Simulation summary

At the r2SCAN meta-GGA level, Ca2NiZn7 (P-4m2) shows an absorption of a small sphere in water (400 to 700 nm) of 21 μm²/μm³ and an absorption of a small sphere in water (700 to 1350 nm) of 2.8 μm²/μm³.
At the r2SCAN meta-GGA level, ZrBe2 (P6/mmm) shows a shear modulus of 100 GPa, a Young's modulus of 237 GPa, a Poisson ratio of 0.18, a density of 4.43 g/cm³, a hydrostatic bulk modulus of 123 GPa and a universal anisotropy index of 0.34. As measured, ZrBe2 (P6/mmm) has a density of 4.429 g/cm³ (X-ray density).
At the r2SCAN meta-GGA level, Ca3Be2TiSi2As6O20 (P-3c1) shows a field gradient Vzz (Si) of -2.99 ×10²¹ V/m², a field gradient's asymmetry (Si) of 0.00, a field gradient Vzz (As) of -28.1 ×10²¹ V/m², a field gradient's asymmetry (As) of 0.48, a quadrupole coupling size (As) of 212 MHz and a highest NQR line (As) of 110 MHz.
According to r2SCAN+U, Fe2B2O5 (01-1) (P-1) (top layer O, then Fe) has a surface energy of 0.69 J/m2.
According to r2SCAN meta-GGA, GdSi (Pnma) has a net magnetic moment of 3.80 μB/atom. In the lab, GdSi (Pnma) shows a saturation moment per atom of 3.65 μB (single crystal, in a saturating field, 4.2 K, pulsed-field magnetization up to 40 T).
At the r2SCAN meta-GGA level, Mg6Rh2Pt (P-3m1) ((0001) plane strained biaxially by -2%) shows a strain normal to the (0001) plane of 1.321 %.
According to r2SCAN meta-GGA, Ba2V4Te3O18 (C2/c) has a bulk modulus of 36 GPa.
According to r2SCAN+rVV10 with HSE06 band edges, Mg on the Al site (Mg_Al) in ordered Ga0.8Al0.2Sb (R3m) (at the defect's most favorable μ limit) has a formation energy with Fermi level at valence band top (charge 0) of 0.76 eV and a formation energy with Fermi level at valence band top (charge -1) of 0.78 eV.
At the r2SCAN with HSE06 band edges level, interstitial H in RhSb2 (P21/c) (in the growth that favours it most) shows a formation energy with Fermi level in mid gap of 1.34 eV.
At the r2SCAN+rVV10 level, CsNdS4 (P4/nbm) shows a formation energy of -1.47 eV/atom.
At the r2SCAN shifted to the HSE06 gap level, SrZrN2 (I41/amd) shows a calculated onset above band gap of 0.02 eV, an onset of direct absorption at 10 per μm of 2.23 eV, a direct absorption at 589 nm of 8.7 per μm and an efficiency of an ideal solar cell 0.5 μm thick by direct absorption of 24.1 %.
At the r2SCAN+U and HSE06 level, Ca2MgFeSi4O12 (C2) shows an electronic permittivity of 2.89, an ionic permittivity of 5.85, a refractive index of 1.70, a birefringence of 0.031, a reflectance below the gap of 0.067 and an electronic polarisability of 20.6 Å³ per formula unit.
At the r2SCAN+rVV10 level, hexagonal Ti2AlN(0001) on top of orthorhombic RuP2(001) shows a shortest distance across of 2.42 Å and an interface dipole of -0.14 eV.
At the HSE12s level, Y2TiNiCu2Al3 (Amm2) shows a density of states within about 0.2 eV of the Fermi level of 0.677 states/eV per atom.
At the r2SCAN meta-GGA level, U3Fe2Ge7 (Cmmm) shows a volume of 18.5 Å³/atom. Experiment gives it a volume of 18.02 Å³/atom (293 K, diffraction).
At the r2SCAN+rVV10 level, BaAg6Bi2 (P4/mmm) shows a states at Fermi level with spin-orbit coupling of 0.29 per eV per atom.
According to r2SCAN+SOC, negative charge carriers (e⁻) in Nd2O2Te (I4/mmm) has a Seebeck coefficient at 300 K (doping 1e+18 per cm³) of -722 μV/K, a Seebeck coefficient at 300 K (doping 1e+19 per cm³) of -524 μV/K, a Seebeck coefficient at 300 K (doping 1e+20 per cm³) of -325 μV/K and a Seebeck coefficient at 300 K (doping 1e+21 per cm³) of -120 μV/K.
According to r2SCAN meta-GGA, CaRh6As4 (P-6m2) has a resistivity rise at 300 K of 0.36 % per K, a resistivity at 77 K of 11 μΩ cm, a resistivity of 8nm wire along best of three axes at 300 K of 84 μΩ cm, a current weighted mean free path at 300 K of 3.4 nm, a Drude lifetime at 300 K of 8.2 fs and an electronic thermal conductivity by Wiedemann Franz at 300 K of 12 W/(m K).
According to r2SCAN+rVV10, cubic Pt(111) on top of hexagonal NbB2(11-20), lattice match 4 has a work of separation of 4.98 J/m², a shortest distance across of 2.08 Å and a contact potential of 1.08 eV.
At the r2SCAN with HSE06 band edges level, As on the Se site (As_Se) in Cu2TiSe3 (C2/m) (most favourable growth environment for this defect, position 4i, (x, y, z) = (0.24, 0, 0.21)) shows a formation energy with Fermi level in mid gap of 0.44 eV.
According to r2SCAN meta-GGA, cubic Laves phase HfCr2 (110) (top layer a half-occupied layer of Cr, then HfCr) has a work function of 3.89 eV.
According to r2SCAN+U+rVV10, Ti2ICl5 (Amm2) has a net magnetic moment of 0.00 μB/atom.
According to r2SCAN meta-GGA, SnVS2 (R-3m) (remark: With all its spins parallel, the crystal lies 23 meV per spin above this order in r2SCAN, which is far more than in the model. So its spins don't follow the model, and none of these values can be relied on) has a mean spins with what they induce (V) of 1.58 μB.
At the DFT (PBEsol) level, Ba2ScO4 (I4/mmm) shows a density of states within about 0.2 eV of the Fermi level of 1.145 states/eV per atom.